compound	symmetry	system	functional	remark	result	lab value
AgCu	P4/mmm, #123	-	PBEsol	-	density of states within about 0.2 eV of the Fermi level 0.288 states/eV per atom; mean Fermi velocity 9.959 10⁵ m/s; shear modulus (Hill average) 43.52 GPa; Young's modulus (Hill average) 118.2 GPa; elastic constant C11 212.9 GPa; elastic constant C12 87.11 GPa	-
SrV2O5	Pmmn	-	r²SCAN+U	-	shear modulus 46 GPa; Young's modulus 113 GPa	-
AgAuTeSe3	P21/m	-	r²SCAN+rVV10	-	permittivity at 633 nm (ε1) 9.4; permittivity at 633 nm (ε2) 15	-
MgSn2O3	C2/m, #12	-	HSE06+D3	-	electron effective mass 0.63 m_e	-
Ba2Au3Al4Sn	P-4m2, #115	-	r²SCAN	metallic, and in good metals electrons carry most of the heat	bulk over shear modulus 2.26; longitudinal sound speed 3.76 km/s; transverse sound speed 1.99 km/s; mean sound speed 2.22 km/s; Debye temperature 231 K; minimum lattice thermal conductivity 0.53 W/(m K)	-
Cu23BeAl8	Fm-3m, #225	-	r²SCAN	-	formation energy -0.18 eV/atom	-
SnTc2O8	P-3, #147	-	vdW-DF3-opt2	-	volume 18.6 Å³/atom	-
CuIn4AlO8	F-43m, #216	-	r²SCAN	-	volume 12.5 Å³/atom	-
Rb3Bi2Cl9	P321, #150	-	r²SCAN shifted to the HSE06 gap with spin–orbit coupling	-	refractive index at 589 nm (across c) 2.02; refractive index at 589 nm (along c) 2.03	-
PbZnS2	P4/mmm, #123	-	HSE06	doubtful: it includes the strain energy of another functional's geometry	formation energy -0.36 eV/atom	-
Lu2MnO2Se2	P-4m2, #115	-	r²SCAN	-	electrons per atom (filled shells, Lu 5d) 1.3; band centre from the valence band top (filled shells, Lu 5d) -3.77 eV; electrons per atom (filled shells, Lu 4f) 14; band centre from the valence band top (filled shells, Lu 4f) -3.65 eV; electrons per atom (filled shells, Mn 3d) 5.3; band centre from the valence band top (filled shells, Mn 3d) -2.62 eV	-
NbFePd6	P4/mmm, #123	-	r²SCAN	-	log moment slope with log volume 0.21; hydrostatic bulk modulus 196 GPa	-
Er2O2S (erbium oxysulfide)	P-3m1, #164	T/K = 600	r²SCAN	-	lattice thermal conductivity 7.3 W/(m K); isotopically pure lattice thermal conductivity 7.4 W/(m K); lattice thermal conductivity in 100 nm grains 5.0 W/(m K); lattice thermal diffusivity 2.9 mm²/s; isochoric heat capacity 2.50 MJ/(m³ K); heat capacity weighted anharmonic linewidth percent of frequency 2.5	-
LaRh5Ge2	Immm, #71	-	r²SCAN	-	electrons per atom (filled shells, Ge 4s) 1.3; band centre from the Fermi level (filled shells, Ge 4s) -9.50 eV; electrons per atom (filled shells, Ge 4p) 2.6; band centre from the Fermi level (filled shells, Ge 4p) -4.03 eV	-
Mg14NiSn	Amm2, #38	-	r²SCAN	-	field gradient Vzz (Ni) -0.86 ×10²¹ V/m²; field gradient's asymmetry (Ni) 0.71; quadrupole coupling size (Ni) 3.39 MHz; highest NQR line (Ni) 1.83 MHz; field gradient Vzz (Sn) 5.94 ×10²¹ V/m²; field gradient's asymmetry (Sn) 0.22	-
Sr2Pd3AuGe4	P-4m2, #115	-	r²SCAN	-	bulk modulus 91 GPa	-
TaCoAu2	P4mm, #99	-	r²SCAN with spin–orbit coupling	-	orbital moments (spins along c, Co) 0.103 μB; orbital moments (spins along a, Co) 0.087 μB	-
MgHg2S3	Cmc21, #36	-	r²SCAN and r²SCAN+rVV10	signs depend on the cell's orientation	Pockels coefficient (r33) -9.70 pm/V; Pockels coefficient (r23) 5.58 pm/V; Pockels coefficient (r42) 4.11 pm/V; Pockels coefficient (r51) 3.68 pm/V; Pockels coefficient (r13) 3.39 pm/V	-
Ba2AlBiO6	Fm-3m, #225	-	SevenNet-0 (machine-learned potential)	-	volume 14.1 Å³/atom	-
Ba6InSn2	Immm, #71	-	r²SCAN	-	formation energy -0.56 eV/atom	-
TbFe2B2	I4/mmm, #139	-	MACE-MPA-0 (machine-learned potential)	-	lowest optical phonon at the zone centre (negative if imaginary) 119.5 cm⁻¹	-
Pd3PtAu	P21/c, #14	-	r²SCAN	-	sizes of spin moments (with spin-orbit coupling, Pd) 0.00 μB; sizes of spin moments (with spin-orbit coupling, Pt) 0.00 μB; net spin moment (with spin-orbit coupling) 0.00 μB per formula unit	-
La4Ir2S	C2/m	-	r²SCAN	-	elastic constant (C44) 18.9 GPa; elastic constant (C55) 18.5 GPa; elastic constant (C66) 12.9 GPa; elastic constant (C15) 0.7 GPa; elastic constant (C25) -2.5 GPa; elastic constant (C35) -1.0 GPa	-
SnTe	Pnma	-	r²SCAN+rVV10	-	bulk over shear modulus 1.63; longitudinal sound speed 2.70 km/s; transverse sound speed 1.57 km/s; mean sound speed 1.74 km/s; Debye temperature 163 K; minimum lattice thermal conductivity 0.32 W/(m K)	SnTe (Fm-3m): longitudinal speed of sound = 3250 m/s (ultrasonic pulse echo), transverse speed of sound = 1838 m/s, mean speed of sound = 2.066 km/s (polycrystal, 295 K, ultrasonic pulse-echo); SnTe (NaCl structure, Fm-3m): Debye temperature = 170.5 K (from elastic constants, from room-temperature elastic constants)